DFT results

compound, space group, case, observed, functional, volume [Å³/atom]
MnAgAs, P4/nmm, -, -, r2SCAN+rVV10, 19
antiperovskite Lu3InN, Pm-3m, -, volume = 20.39 Å³/atom (diffraction), PET-OMAD-S (machine-learned potential), 20
monoclinic AgTcCl6, Pc, -, -, r2SCAN+rVV10, 23
rock-salt PbSe, Fm-3m, -, "volume = 28.45 Å³/atom (120 K, diffraction)", PET-OMat-S (machine-learned potential), 30
tetragonal SmTh2SnC, P4/mmm, -, -, r²SCAN, 26
trigonal CaZn2Sb2, P-3m1, -, volume = 25.50 Å³/atom (diffraction), PET-OMAD-S (machine-learned potential), 25
germanium (Ge), -, -, "volume = 22.64 Å³/atom (298 K, diffraction)", PET-OMat-S (machine-learned potential), 24
trigonal TiTa3Co8, P3m1, +1.5% [0001] uniaxial strain, -, GGA-PBEsol, 12